First-principles data

Formula; Symmetry; Case; Theory; Result; experimental value
tetragonal Bi₂CaO₄; I4/mmm; -; r2SCAN meta-GGA; cell volume per atom 17.2 Å3/atom; -
tetragonal Zr₂GaGeTe₂; P-4m2; -; r²SCAN+rVV10; "ρ 7.46 g/cc; ΔE vs. competing phases 8 meV/atom; cohesive energy of the solid 4.89 eV per atom; DOS at the Fermi level 0.19 per eV per atom"; -
rhombohedral NaSbF₆; R-3; -; DFT (PBE); incompressibility 5 GPa; -
cubic Na₂S; -; -; DFT-LDA; cell volume per atom 22.0 Å3/atom; volume = 23.39 Å³/atom (diffraction)
MoTe2; P21/m; sheet, 3 layers; PBE+D3(BJ); cleaving energy 0.61 J m-2; -
cubic Ga₃BP₄; P-43m; -; r²SCAN+D3(BJ); heat of formation -0.36 eV per atom; -
rhombohedral AuBi₄Te₅S₃; R3m; -; r2SCAN meta-GGA; heat of formation -0.23 eV per atom; -
NaLi3(SO4)2; C2/m; -; HSE06 hybrid DFT; net magnetization 0.00 Bohr magnetons per atom; -
hexagonal AlCu₄₂Ni₈Pa₁₄; P-6; -; r2SCAN meta-GGA; cell volume per atom 14.8 Å3/atom; -
hexagonal Ti₃ZnN₂; P6₃/mmc; -; r2SCAN meta-GGA; heat of formation -1.40 eV per atom; -
monoclinic Ra₂PbB₂O₆; C2/m; temperature: 300, carriers: holes, doping: 19; r2SCAN meta-GGA; "inverse hole lifetime due to polar phonons in the impurity-free crystal at 300 K 313.1 per ps; hole deformation potential 1.6 eV; high-frequency dielectric constant used as input to AMSET 3.7; DC dielectric constant specified in the AMSET settings 18.6; effective POP energy 39 meV; P-wave modulus (AMSET input) 116 GPa"; -
trigonal GaCdS₂Cl; P3m1; -; vdW-DF-cx; "layer exfoliation energy 19.2 meV Å⁻²; monolayer electron affinity 5.17 eV"; -
orthorhombic NaB₃O₅; Pccn; no spin; r²SCAN+rVV10; heat of formation -2.56 eV per atom; Na2B6O10 (phase not stated): formation enthalpy = -4580.6 kJ/mol, or -2.6375 eV/atom
hexagonal Sn₂Rh₂Ni; P-6m2; -; r2SCAN meta-GGA; "ρ 9.97 g/cc; ΔE vs. competing phases 68 meV/atom; cohesive energy of the solid 4.73 eV per atom; DOS at the Fermi level 0.46 per eV per atom"; -
fluorite CaF₂; -; -; DFT-LDA; incompressibility 102 GPa; bulk modulus = 86.3 GPa (fluorite, 298 K, adiabatic, from single-crystal constants)
orthorhombic ZnBaGeSe₄; I222; -; r2SCAN meta-GGA; cell volume per atom 29.2 Å3/atom; -